DFT results

* cubic ordered In0.25Al0.75P (space group P-43m), H interstitial (H_{i}): DD-RSH-CAM (+1/-1) defect level above the top of the valence band 1.53 eV, (+1/-1) defect level below the bottom of the conduction band 1.03 eV
* orthorhombic intermetallic Rb2NaScBi2 (space group Ibam): r2SCAN+rVV10 Na quadrupolar coupling magnitude 1.91 MHz, highest Na NQR frequency 1.07 MHz, main component Vzz of the EFG tensor at Sc -1.88 ×10²¹ V/m², EFG asymmetry parameter η at the Sc site 0.26, Sc quadrupolar coupling magnitude 10.0 MHz, highest Sc NQR frequency 2.13 MHz
* trigonal europium cadmium antimonide EuCd2Sb2 (space group P-3m1): r2SCAN+rVV10 computed bandgap energy 0.00 eV; vs experimental value: band gap = 0.52 eV (4 K, infrared transmission edge)
* intermetallic Sr2Ag6Sn, slab cut parallel to the (10-10) plane, around 10 Å in thickness, indices relative to the ordered structure's axes, outermost Ag exchanged for Cu: DFT-HSE06 WF 2.85 eV
* Sc2WO6 (space group P42/mnm), interstitial W: DFT-HSE06 (remark: further charges may be stable) (+1/0) defect level above the top of the valence band 3.38 eV
* cubic TiOS (space group P2_13): DFT-r2SCAN κ_lat along the a axis at 300 K from the phonon Boltzmann equation in r2SCAN 9.08 W/m·K, component of the lattice thermal conductivity tensor along b at 300 K (DFT-r2SCAN, BTE) 9.08 W/m·K, phonon thermal conductivity along the c axis at 300 K from r2SCAN Boltzmann transport calculations 9.08 W/m·K, phonon MFP at 50% of cumulative κL at 300 K from the Boltzmann transport equation with r2SCAN 25.5 nm, mean κ_lat at 300 K with no phonon–isotope scattering (r2SCAN phonon BTE) 9.17 W/m·K, proportion of heat-carrying phonon scattering due to four-phonon interactions in an r2SCAN BTE calculation at 300 K 2.5 %
* monoclinic lanthanum zinc selenide La6ZnSe5 (space group C2/m): r2SCAN+rVV10 450 nm reflectance 18 %, 550 nm reflectance 25 %, 633 nm reflectance 41 %, 650 nm reflectance 43 %
* rhombohedral ordered Sr0.5Ca0.5Po (space group R-3m): r2SCAN+rVV10 convex hull distance ΔE_hull 5 meV/atom, atomization energy per atom 3.96 eV per atom, calculated density 6.15 g cm⁻³, SOC-corrected formation energy -1.582 eV per atom